For La, the electron affinity is 0.56 eV.

Zn has no positive electron affinity: its atomic anion is unbound.

N has no positive electron affinity: its atomic anion is unbound.

Re's electron affinity is 0.060 eV.

Tables give the electron affinity of Li as 0.62 eV.

The measured electron affinity of Nd is 0.097 eV.

In the gas phase, Sn has an electron affinity of 1.11 eV as a free atom.

Mn has no positive electron affinity: its atomic anion is unbound.

The element Te has an electron affinity of 1.97 eV.

The element B has an electron affinity of 0.28 eV.